Calculated properties

With r2SCAN and r2SCAN+rVV10, we obtain for AlInSeS$_2$ (space group Cmc2$_1$) a n (E ∥ a) of 2.488, a n (E ∥ b) of 2.282 and an index of refraction for c-polarized light of 2.496. With DFT-r2SCAN, we obtain for ZnGa2TeS3 (space group P1) a n for E ∥ (θ = 90° from z, φ = −137° from x) of 2.496, a n for E ∥ (θ = 58° from z, φ = −46° from x) of 2.513 and a n for E ∥ (θ = 32° from z, φ = 133° from x) of 2.550. With r2SCAN and r2SCAN+rVV10, we obtain for GaSe (space group P-6m2) a refractive index for light polarized perpendicular to the c axis of 2.724 and an index of refraction for c-polarized light of 2.392. When it is measured, the refractive index is 2.993 (at 630 nm, in the basal plane, quoted from Abdullaev 1975) and the refractive index is 2.506 (at 1000 nm, along c, Mueller-matrix imaging ellipsometry). Calculations on Ga2S3 (space group Imm2) with DFT-r2SCAN yield a n (E ∥ a) of 2.350, a n (E ∥ b) of 2.361 and an index of refraction for c-polarized light of 2.306. With DFT-r2SCAN, we obtain for GaSbO$_4$ (space group I4$_1$md) a refractive index for light polarized perpendicular to the c axis of 1.995 and an index of refraction for c-polarized light of 2.069. With DFT-r2SCAN, we obtain for MoS2 (space group P-6m2) a refractive index for light polarized perpendicular to the c axis of 3.772 and an index of refraction for c-polarized light of 2.244. Experiment gives MoS2 (hexagonal, P63/mmc) a refractive index of 4.7 (at 589 nm, single value for anisotropic crystal). Experiment gives MoS2 (layered, uniaxial, P63/mmc) a refractive index of 4.07 (at 1550 nm, in the basal plane, spectroscopic ellipsometry).